P has a first electron affinity of 0.75 eV. Ti's first electron affinity is 0.076 eV.